Calculated properties

PBEsol, harmonic predicts that BaNbO3F (space group Cmc21) has a ratio of the lowest phonon gap's upper edge to its lower (1 if there is no gap) by PBEsol of 1.01, a zero-point energy by PBEsol of 56.9 meV per atom and a vibrational entropy at 298 K by PBEsol of 145.2 J/(mol K). PBEsol, harmonic predicts that alpha-NaAlO2 has a ratio of the lowest phonon gap's upper edge to its lower (1 if there is no gap) by PBEsol of 1, a zero-point energy by PBEsol of 74.4 meV per atom, a vibrational entropy at 298 K by PBEsol of 58.0 J/(mol K) and a harmonic heat capacity at 298 K by PBEsol of 72.8 J/(mol K). Experimentally, NaAlO2 (Pna21) has a standard entropy of 70.7 J/(mol K) (298 K) and a heat capacity of 73 J/(mol K) (298 K). PBEsol, harmonic gives Na2Ti2As2H (space group I4/mmm, tetragonal) (element: H) a ratio of the lowest phonon gap's upper edge to its lower (1 if there is no gap) by PBEsol of 1.58, a zero-point energy by PBEsol of 54.9 meV per atom, a vibrational entropy at 298 K by PBEsol of 186.9 J/(mol K), a mean frequency of H's vibrations by PBEsol of 977 cm⁻¹, a mean force constant of H by PBEsol of 63 N/m and a root-mean-square displacement of H along one axis at 0 K by PBEsol of 0.1422 Å. PBEsol, harmonic predicts that Hf6ZnSb2 (space group P-62m, hexagonal) (element: Sb) has a ratio of the lowest phonon gap's upper edge to its lower (1 if there is no gap) by PBEsol of 1.1, a zero-point energy by PBEsol of 24.7 meV per atom, a vibrational entropy at 298 K by PBEsol of 345.6 J/(mol K), a mean frequency of Sb's vibrations by PBEsol of 150 cm⁻¹, a mean force constant of Sb by PBEsol of 175 N/m and a root-mean-square displacement of Sb along one axis at 0 K by PBEsol of 0.0324 Å. PBEsol, harmonic predicts that NaBeAs (space group P6_3/mmc, hexagonal) (element: Na) has a ratio of the lowest phonon gap's upper edge to its lower (1 if there is no gap) by PBEsol of 1.29, a zero-point energy by PBEsol of 47.9 meV per atom, a vibrational entropy at 298 K by PBEsol of 82.8 J/(mol K), a mean frequency of Na's vibrations by PBEsol of 147 cm⁻¹, a mean force constant of Na by PBEsol of 31 N/m and a root-mean-square displacement of Na along one axis at 0 K by PBEsol of 0.0726 Å. PBEsol, harmonic predicts that CrI2 (space group R-3) has a ratio of the lowest phonon gap's upper edge to its lower (1 if there is no gap) by PBEsol of 1.37, a zero-point energy by PBEsol of 18.5 meV per atom, a vibrational entropy at 298 K by PBEsol of 141.6 J/(mol K) and a harmonic heat capacity at 298 K by PBEsol of 73.2 J/(mol K). As measured, CrI2 (Cmcm) has a heat capacity of 73.7 J/(mol K) (298.15 K). As measured, CrI2 (phase not stated) has a standard entropy of 154.4 J/(mol K) (298 K). PBEsol, harmonic predicts that ScNi2P2 (space group I4/mmm, tetragonal) has a ratio of the lowest phonon gap's upper edge to its lower (1 if there is no gap) by PBEsol of 1.28, a zero-point energy by PBEsol of 46.4 meV per atom, a vibrational entropy at 298 K by PBEsol of 123.0 J/(mol K) and a harmonic heat capacity at 298 K by PBEsol of 109.0 J/(mol K). PBEsol, harmonic predicts that LiRh2Sb (space group Fm-3m, cubic) (element: Sb) has a ratio of the lowest phonon gap's upper edge to its lower (1 if there is no gap) by PBEsol of 1.82, a zero-point energy by PBEsol of 40.2 meV per atom, a vibrational entropy at 298 K by PBEsol of 114.8 J/(mol K), a harmonic heat capacity at 298 K by PBEsol of 89.6 J/(mol K), a mean frequency of Sb's vibrations by PBEsol of 164 cm⁻¹ and a root-mean-square displacement of Sb along one axis at 298 K by PBEsol of 0.063 Å. PBEsol, harmonic predicts that Li3ZnSbO5 (space group Cm, monoclinic) (element: Sb) has a ratio of the lowest phonon gap's upper edge to its lower (1 if there is no gap) by PBEsol of 1, a zero-point energy by PBEsol of 64.9 meV per atom, a vibrational entropy at 298 K by PBEsol of 185 J/(mol K), a mean frequency of Sb's vibrations by PBEsol of 230 cm⁻¹, a mean force constant of Sb by PBEsol of 561 N/m and a root-mean-square displacement of Sb along one axis at 0 K by PBEsol of 0.0301 Å. PBEsol, harmonic gives VCuBe4 (space group P-3m1, trigonal) a ratio of the lowest phonon gap's upper edge to its lower (1 if there is no gap) by PBEsol of 1.01, a zero-point energy by PBEsol of 76.0 meV per atom, a vibrational entropy at 298 K by PBEsol of 91.8 J/(mol K) and a harmonic heat capacity at 298 K by PBEsol of 107.4 J/(mol K). PBEsol, harmonic predicts that CaCuSb (space group P6_3/mmc, hexagonal) (element: Sb) has a ratio of the lowest phonon gap's upper edge to its lower (1 if there is no gap) by PBEsol of 1, a zero-point energy by PBEsol of 24.8 meV per atom, a vibrational entropy at 298 K by PBEsol of 117.3 J/(mol K), a harmonic heat capacity at 298 K by PBEsol of 72.0 J/(mol K), a mean frequency of Sb's vibrations by PBEsol of 116 cm⁻¹ and a root-mean-square displacement of Sb along one axis at 298 K by PBEsol of 0.097 Å. PBEsol, harmonic predicts that Tb2GeTe (space group R-3m, rhombohedral) has a ratio of the lowest phonon gap's upper edge to its lower (1 if there is no gap) by PBEsol of 1.07, a zero-point energy by PBEsol of 22.0 meV per atom and a vibrational entropy at 298 K by PBEsol of 163.2 J/(mol K). PBEsol, harmonic predicts that MgAu2Sn3 (space group Pn-3m) has a ratio of the lowest phonon gap's upper edge to its lower (1 if there is no gap) by PBEsol of 1.2, a zero-point energy by PBEsol of 20.8 meV per atom, a vibrational entropy at 298 K by PBEsol of 262.2 J/(mol K) and a harmonic heat capacity at 298 K by PBEsol of 145.2 J/(mol K). PBEsol, harmonic gives LaRe4Ge2 (space group Cmmm, orthorhombic) (element: Ge) a ratio of the lowest phonon gap's upper edge to its lower (1 if there is no gap) by PBEsol of 1, a zero-point energy by PBEsol of 29.5 meV per atom, a vibrational entropy at 298 K by PBEsol of 238.7 J/(mol K), a mean frequency of Ge's vibrations by PBEsol of 194 cm⁻¹, a mean force constant of Ge by PBEsol of 171 N/m and a root-mean-square displacement of Ge along one axis at 0 K by PBEsol of 0.0363 Å. PBEsol, harmonic gives BaCeO3 (space group R-3, rhombohedral) a ratio of the lowest phonon gap's upper edge to its lower (1 if there is no gap) by PBEsol of 1, a zero-point energy by PBEsol of 45.2 meV per atom, a vibrational entropy at 298 K by PBEsol of 140.0 J/(mol K) and a harmonic heat capacity at 298 K by PBEsol of 108.5 J/(mol K). As measured, BaCeO3 (Pnma) has a standard entropy of 144.3 J/(mol K) (298.15 K, calorimetry) and a heat capacity of 114.8 J/(mol K) (polycrystal, 298.15 K, adiabatic calorimetry). PBEsol, harmonic predicts that NaCl-type ZrAs has a ratio of the lowest phonon gap's upper edge to its lower (1 if there is no gap) by PBEsol of 1.41, a zero-point energy by PBEsol of 30.3 meV per atom, a vibrational entropy at 298 K by PBEsol of 68.4 J/(mol K) and a harmonic heat capacity at 298 K by PBEsol of 47.0 J/(mol K).